Calculated properties

| Compound | Symmetry | System | measured | Functional | Remark | Result |
|---|---|---|---|---|---|---|
| Ta2Co3Si | #194 | - | - | r2SCAN | - | bulk modulus 266 GPa |
| Sr2Pd6ZnB | #166 | - | - | r2SCAN | - | elastic tensor component C11 154 GPa; elastic tensor component C12 66.5 GPa; elastic tensor component C13 77.8 GPa; elastic tensor component C33 131 GPa; elastic tensor component C44 40.2 GPa; elastic tensor component C14 -13.3 GPa |
| Y2PdPtAu2Ag2 | #21 | - | - | HSE06 | - | near-Fermi-level density of states (DOS, window half-width ≈ 0.4 eV) 0.333 states/eV per atom; frequency of the highest optical mode at Γ in the computed cell 198.2 cm^-1; E_mix (ref. YPdAuAg and YPtAuAg, both I-4m2) -2.382 meV per atom |
| TlCuZrS3 | #63 | temperature: 300 K | - | r2SCAN | - | a-axis lattice thermal conductivity of a single 100 nm grain 2.4 W m-1 K-1; single-grain lattice thermal conductivity κ_l (b axis, 100 nm grain) 0.31 W m-1 K-1; lattice thermal conductivity along the c axis within a single 100 nm grain 1.9 W m-1 K-1 |
| CsLiCu2Br4 | I222 | -1% uniaxial strain along [100] | - | vdW-DF3-opt1 | - | volume per atom 29.6 Å3/atom |
| zinc-blende SiGe | F-43m | +1.2% uniaxial strain along [001] | - | GFN1-xTB (tight binding) | - | strain energy 0.806 meV per atom; uniaxial stress σ (positive in tension) 0.925 GPa |
| Hf2NbSn | #123 | - | - | r2SCAN | - | reflection dip wavelength λ_dip 520 nm; reflectance at the local minimum of the reflection spectrum 47 % |
| KBaRuF6 | I-4 | - | - | r2SCAN | - | shear modulus 7 GPa; Young's modulus 19 GPa |
| Al2InGaNSb3 | #38 | - | - | vdW-DF2 | - | lowest ω_opt(Γ) (< 0 if imaginary) -165.8 cm^-1 |
| tantalum monoboride | #63 | - | - | r2SCAN | - | L* 78; CIELAB red-green coordinate a* -1; b* value 8; CIELAB chroma C* 8 |
| a-Si0.72Y0.28O1.86 | - | - | - | r²SCAN+rVV10 | a learned potential made the glass | mass per unit volume 3.170 g cm⁻³; Young's modulus 80.458 GPa; mean number of nearest neighbours around a cation 4.681; bond length (mean) 1.891 Å; per-atom formation energy -3.204 eV per atom |
| MnPd12Sb3 | #123 | - | - | r2SCAN | - | n(Mn 3d) per atom summed over filled states 5.4; barycentre of the filled part of the Mn 3d band referenced to the Fermi energy -3.18 eV; n(Pd 4d) per atom summed over filled states 9.4; barycentre of the filled part of the Pd 4d band referenced to the Fermi energy -3.03 eV; n(Sb 5s) per atom summed over filled states 1.6; barycentre of the filled part of the Sb 5s band referenced to the Fermi energy -10.09 eV |
| MgBeSn2As4 | #82 | As monovacancy (V_As), at the defect's most favorable μ limit | - | r²SCAN+rVV10 with HSE06 band edges | - | midgap formation energy 1.47 eV |
| Pb4Sn3Se2Te5 | #160 | (0001) in-plane biaxial strain of -2.25%, no out-of-plane cell relaxation | - | PET-OMat-S (machine-learned potential) | - | strain energy 8.857 meV per atom; average in-plane stress (σ_xx + σ_yy)/2 (tensile > 0) -2.024 GPa |
| Sr3PbBr8 | #21 | - | - | r²SCAN shifted to the HSE06 gap + spin-orbit coupling | - | n (E ∥ a, λ = 589 nm) 1.83; index of refraction for b-polarized light (589 nm) 1.85; RI at 589 nm (along c) 1.87 |
| CdP2 | Pna21 | - | volume = 23.07 Å³/atom (diffraction) | r²SCAN+rVV10 | - | volume per atom 23.1 Å3/atom |